Calculated properties

schiavinatoite (BNbO4); PET-OMAD-S (machine-learned potential); lowest Γ-point phonon frequency excluding acoustic modes (imaginary reported as negative): 140.4 1/cm; coefficient of linear expansion at room temperature averaged over the three principal axes: 3.203 ppm/°C; CTE perpendicular to c at room temperature: 3.218 ppm/°C; CTE ∥ c at room temperature: 3.173 ppm/°C; Grüneisen constant γ at room temperature: 0.848; constant-pressure heat capacity at room temperature: 91.86 J/(mol K)
NbIrSi (F-43m); PET-OMAD-S (machine-learned potential); lowest Γ-point phonon frequency excluding acoustic modes (imaginary reported as negative): 226.3 1/cm; coefficient of linear expansion at room temperature averaged over the three principal axes: 7.365 ppm/°C; Grüneisen constant γ at room temperature: 1.869; constant-pressure heat capacity at room temperature: 68.79 J/(mol K); entropy at 298.15 K: 84.69 J/(mol K)
In2NAs (P-4m2); GGA-PBEsol; lowest Γ-point phonon frequency excluding acoustic modes (imaginary reported as negative): 35.06 1/cm; coefficient of linear expansion at room temperature averaged over the three principal axes: 4.580 ppm/°C; Grüneisen constant γ at room temperature: 0.643; constant-pressure heat capacity at room temperature: 89.24 J/(mol K); entropy at 298.15 K: 128.56 J/(mol K)
MgPbSSe (R3m); r²SCAN; lowest Γ-point phonon frequency excluding acoustic modes (imaginary reported as negative): 67.70 1/cm; coefficient of linear expansion at room temperature averaged over the three principal axes: 18.66 ppm/°C; CTE perpendicular to c at room temperature: 17.91 ppm/°C; CTE ∥ c at room temperature: 20.16 ppm/°C; Grüneisen constant γ at room temperature: 2.050; constant-pressure heat capacity at room temperature: 98.80 J/(mol K)
tellurium (Te) (P3_121), at 2 GPa; GGA-PBEsol; lowest Γ-point phonon frequency excluding acoustic modes (imaginary reported as negative): 79.73 1/cm; coefficient of linear expansion at room temperature averaged over the three principal axes: 9.636 ppm/°C; Grüneisen constant γ at room temperature: 1.016; constant-pressure heat capacity at room temperature: 24.71 J/(mol K); entropy at 298.15 K: 47.76 J/(mol K); vs measured: Te (P3121) at ambient pressure: Grüneisen parameter 1.44 (from thermal expansion, bulk modulus and heat capacity), heat capacity 25.7 J/(mol K) (298.15 K, evaluated compilation), standard entropy 49.7 J/(mol K) (298.15 K, evaluated compilation); Te (trigonal, P3121) at ambient pressure: linear thermal expansion coefficient 16.7 10⁻⁶/K (average over directions)
Nb2W (I4/mmm); PET-OMAD-S (machine-learned potential); lowest Γ-point phonon frequency excluding acoustic modes (imaginary reported as negative): 157.1 1/cm; coefficient of linear expansion at room temperature averaged over the three principal axes: 6.412 ppm/°C; Grüneisen constant γ at room temperature: 1.530; constant-pressure heat capacity at room temperature: 71.79 J/(mol K); entropy at 298.15 K: 101.55 J/(mol K)
ZrPtPb (F-43m); GGA-PBEsol; lowest Γ-point phonon frequency excluding acoustic modes (imaginary reported as negative): 142.8 1/cm; coefficient of linear expansion at room temperature averaged over the three principal axes: 7.720 ppm/°C; Grüneisen constant γ at room temperature: 1.744; constant-pressure heat capacity at room temperature: 72.93 J/(mol K); entropy at 298.15 K: 115.65 J/(mol K); direction-averaged optical dielectric constant: 19.66
InAl2As3 (Pmn2_1); GGA-PBEsol; lowest Γ-point phonon frequency excluding acoustic modes (imaginary reported as negative): 44.71 1/cm; coefficient of linear expansion at room temperature averaged over the three principal axes: 3.856 ppm/°C; Grüneisen constant γ at room temperature: 0.498; constant-pressure heat capacity at room temperature: 136.32 J/(mol K); entropy at 298.15 K: 191.28 J/(mol K)
AlB2N3 (Imm2); PET-OMAD-S (machine-learned potential); lowest Γ-point phonon frequency excluding acoustic modes (imaginary reported as negative): 339.0 1/cm; coefficient of linear expansion at room temperature averaged over the three principal axes: 2.546 ppm/°C; Grüneisen constant γ at room temperature: 0.830; constant-pressure heat capacity at room temperature: 69.36 J/(mol K); entropy at 298.15 K: 38.028 J/(mol K)
Ta2WRu (F-43m); PET-OMAD-S (machine-learned potential); lowest Γ-point phonon frequency excluding acoustic modes (imaginary reported as negative): 146.4 1/cm; coefficient of linear expansion at room temperature averaged over the three principal axes: 6.492 ppm/°C; Grüneisen constant γ at room temperature: 1.937; constant-pressure heat capacity at room temperature: 96.44 J/(mol K); entropy at 298.15 K: 138.76 J/(mol K)
Nb2MoRu (Fm-3m); PET-OMAD-S (machine-learned potential); lowest Γ-point phonon frequency excluding acoustic modes (imaginary reported as negative): 177.7 1/cm; coefficient of linear expansion at room temperature averaged over the three principal axes: 6.485 ppm/°C; Grüneisen constant γ at room temperature: 1.778; constant-pressure heat capacity at room temperature: 94.36 J/(mol K); entropy at 298.15 K: 119.64 J/(mol K)
Ag2GaBS4 (I-4); PET-OMAD-S (machine-learned potential); lowest Γ-point phonon frequency excluding acoustic modes (imaginary reported as negative): 36.57 1/cm; coefficient of linear expansion at room temperature averaged over the three principal axes: 5.063 ppm/°C; Grüneisen constant γ at room temperature: 0.637; constant-pressure heat capacity at room temperature: 171.76 J/(mol K); entropy at 298.15 K: 236.96 J/(mol K)
CdAlPSe (R3m); GGA-PBEsol; lowest Γ-point phonon frequency excluding acoustic modes (imaginary reported as negative): 59.96 1/cm; direction-averaged optical dielectric constant: 8.027; coefficient of linear expansion at room temperature averaged over the three principal axes: 3.996 ppm/°C; Grüneisen constant γ at room temperature: 0.512; constant-pressure heat capacity at room temperature: 90.28 J/(mol K); entropy at 298.15 K: 126.64 J/(mol K)
MgZr3N (Pm-3m); r²SCAN; lowest Γ-point phonon frequency excluding acoustic modes (imaginary reported as negative): 160.4 1/cm; coefficient of linear expansion at room temperature averaged over the three principal axes: 6.871 ppm/°C; Grüneisen constant γ at room temperature: 1.372; constant-pressure heat capacity at room temperature: 112.10 J/(mol K); entropy at 298.15 K: 138.45 J/(mol K)
MgAg2GeS4 (I-4); r²SCAN; lowest Γ-point phonon frequency excluding acoustic modes (imaginary reported as negative): 29.51 1/cm; coefficient of linear expansion at room temperature averaged over the three principal axes: 5.648 ppm/°C; Grüneisen constant γ at room temperature: 0.615; constant-pressure heat capacity at room temperature: 181.20 J/(mol K); entropy at 298.15 K: 270.88 J/(mol K)
post-perovskite MgGeO3 (Cmcm); GGA-PBEsol; lowest Γ-point phonon frequency excluding acoustic modes (imaginary reported as negative): 120.6 1/cm; coefficient of linear expansion at room temperature averaged over the three principal axes: 11.95 ppm/°C; Grüneisen constant γ at room temperature: 1.908; constant-pressure heat capacity at room temperature: 93.75 J/(mol K); entropy at 298.15 K: 79.20 J/(mol K); vs measured: MgGeO3 (R-3): linear thermal expansion coefficient 7.77 10⁻⁶/K (333 K, X-ray powder diffraction); MgGeO3 (phase not stated): standard entropy 70.5 J/(mol K) (298 K)
Ta3Au (Cmmm); PET-OMAD-S (machine-learned potential); lowest Γ-point phonon frequency excluding acoustic modes (imaginary reported as negative): 45.12 1/cm; coefficient of linear expansion at room temperature averaged over the three principal axes: 8.749 ppm/°C; Grüneisen constant γ at room temperature: 2.139; constant-pressure heat capacity at room temperature: 98.56 J/(mol K); entropy at 298.15 K: 165.84 J/(mol K)
aluminum thiophosphate (AlPS4) (I-4); PET-OMAD-S (machine-learned potential); lowest Γ-point phonon frequency excluding acoustic modes (imaginary reported as negative): 95.26 1/cm; coefficient of linear expansion at room temperature averaged over the three principal axes: 15.51 ppm/°C; Grüneisen constant γ at room temperature: 0.695; constant-pressure heat capacity at room temperature: 126.24 J/(mol K); entropy at 298.15 K: 152.28 J/(mol K)
TiRhAs (F-43m); GGA-PBEsol; lowest Γ-point phonon frequency excluding acoustic modes (imaginary reported as negative): 220.8 1/cm; direction-averaged optical dielectric constant: 18.57; coefficient of linear expansion at room temperature averaged over the three principal axes: 7.039 ppm/°C; Grüneisen constant γ at room temperature: 1.590; constant-pressure heat capacity at room temperature: 69.27 J/(mol K); entropy at 298.15 K: 83.58 J/(mol K)
MoPt3 (P4/mmm); GGA-PBEsol; lowest Γ-point phonon frequency excluding acoustic modes (imaginary reported as negative): 81.59 1/cm; coefficient of linear expansion at room temperature averaged over the three principal axes: 7.997 ppm/°C; Grüneisen constant γ at room temperature: 2.583; constant-pressure heat capacity at room temperature: 99.60 J/(mol K); entropy at 298.15 K: 147.68 J/(mol K)
Ga3AlBSb5 (Imm2); PET-OMAD-S (machine-learned potential); lowest Γ-point phonon frequency excluding acoustic modes (imaginary reported as negative): 43.96 1/cm; coefficient of linear expansion at room temperature averaged over the three principal axes: 5.331 ppm/°C; Grüneisen constant γ at room temperature: 0.621; constant-pressure heat capacity at room temperature: 230.0 J/(mol K); entropy at 298.15 K: 353.0 J/(mol K)
CuSiAsS (R3m); PET-OMAD-S (machine-learned potential); lowest Γ-point phonon frequency excluding acoustic modes (imaginary reported as negative): 66.01 1/cm; coefficient of linear expansion at room temperature averaged over the three principal axes: 7.569 ppm/°C; CTE perpendicular to c at room temperature: 4.996 ppm/°C; CTE ∥ c at room temperature: 12.72 ppm/°C; Grüneisen constant γ at room temperature: 0.957; constant-pressure heat capacity at room temperature: 88.76 J/(mol K)
trigonal barium disilicide (BaSi2), at 0.5 GPa; r²SCAN; lowest Γ-point phonon frequency excluding acoustic modes (imaginary reported as negative): 140.7 1/cm; coefficient of linear expansion at room temperature averaged over the three principal axes: 9.972 ppm/°C; CTE perpendicular to c at room temperature: 9.541 ppm/°C; CTE ∥ c at room temperature: 10.83 ppm/°C; Grüneisen constant γ at room temperature: 1.125; constant-pressure heat capacity at room temperature: 69.36 J/(mol K); vs measured: BaSi2 (Pnma) at ambient pressure: linear thermal expansion coefficient 8.2 10⁻⁶/K (293 to 923 K)
FeCoAl2 (Fm-3m), at 15 GPa; r²SCAN; lowest Γ-point phonon frequency excluding acoustic modes (imaginary reported as negative): 290.7 1/cm; coefficient of linear expansion at room temperature averaged over the three principal axes: 5.971 ppm/°C; Grüneisen constant γ at room temperature: 1.433; constant-pressure heat capacity at room temperature: 83.96 J/(mol K); entropy at 298.15 K: 73.80 J/(mol K)
SrAg2S2 (P-3m1); PET-OMAD-S (machine-learned potential); lowest Γ-point phonon frequency excluding acoustic modes (imaginary reported as negative): 65.25 1/cm; coefficient of linear expansion at room temperature averaged over the three principal axes: 22.25 ppm/°C; CTE perpendicular to c at room temperature: 20.20 ppm/°C; CTE ∥ c at room temperature: 26.36 ppm/°C; Grüneisen constant γ at room temperature: 2.255; constant-pressure heat capacity at room temperature: 124.55 J/(mol K)
In4P2AsSb (P-42m); r²SCAN; lowest Γ-point phonon frequency excluding acoustic modes (imaginary reported as negative): 53.04 1/cm; coefficient of linear expansion at room temperature averaged over the three principal axes: 4.897 ppm/°C; Grüneisen constant γ at room temperature: 0.628; constant-pressure heat capacity at room temperature: 187.44 J/(mol K); entropy at 298.15 K: 294.08 J/(mol K)
MgHg3Te4 (I-42m); GGA-PBEsol; lowest Γ-point phonon frequency excluding acoustic modes (imaginary reported as negative): 22.26 1/cm; coefficient of linear expansion at room temperature averaged over the three principal axes: 3.729 ppm/°C; Grüneisen constant γ at room temperature: 0.382; constant-pressure heat capacity at room temperature: 194.24 J/(mol K); entropy at 298.15 K: 399.20 J/(mol K)
TiSiC2 (P63mc); GGA-PBEsol; lowest Γ-point phonon frequency excluding acoustic modes (imaginary reported as negative): 103.1 1/cm; coefficient of linear expansion at room temperature averaged over the three principal axes: 2.239 ppm/°C; Grüneisen constant γ at room temperature: 0.535; constant-pressure heat capacity at room temperature: 64.40 J/(mol K); entropy at 298.15 K: 52.04 J/(mol K)
hexagonal lanthanum oxide (La2O3) (P-3m1); GGA-PBEsol; lowest Γ-point phonon frequency excluding acoustic modes (imaginary reported as negative): 103.9 1/cm; coefficient of linear expansion at room temperature averaged over the three principal axes: 12.62 ppm/°C; CTE perpendicular to c at room temperature: 10.46 ppm/°C; CTE ∥ c at room temperature: 16.92 ppm/°C; Grüneisen constant γ at room temperature: 1.983; constant-pressure heat capacity at room temperature: 110.15 J/(mol K); vs measured: linear thermal expansion coefficient 12 10⁻⁶/K (298 to 1273 K), linear thermal expansion coefficient 12.01 10⁻⁶/K (300 to 1273 K), linear thermal expansion coefficient 11.9 10⁻⁶/K (298 to 1053 K), heat capacity 108.8 J/(mol K) (298.15 K, evaluated compilation)
LiZnPtSn (F-43m); GGA-PBEsol; lowest Γ-point phonon frequency excluding acoustic modes (imaginary reported as negative): 120.8 1/cm; coefficient of linear expansion at room temperature averaged over the three principal axes: 15.73 ppm/°C; Grüneisen constant γ at room temperature: 2.070; constant-pressure heat capacity at room temperature: 96.48 J/(mol K); entropy at 298.15 K: 149.00 J/(mol K)
TiTaMo2 (Fm-3m); GGA-PBEsol; lowest Γ-point phonon frequency excluding acoustic modes (imaginary reported as negative): 188.7 1/cm; coefficient of linear expansion at room temperature averaged over the three principal axes: 6.780 ppm/°C; Grüneisen constant γ at room temperature: 1.721; constant-pressure heat capacity at room temperature: 97.80 J/(mol K); entropy at 298.15 K: 128.68 J/(mol K)
NbPt2 (Immm); GGA-PBEsol; lowest Γ-point phonon frequency excluding acoustic modes (imaginary reported as negative): 107.7 1/cm; coefficient of linear expansion at room temperature averaged over the three principal axes: 7.504 ppm/°C; Grüneisen constant γ at room temperature: 2.381; constant-pressure heat capacity at room temperature: 73.98 J/(mol K); entropy at 298.15 K: 109.23 J/(mol K)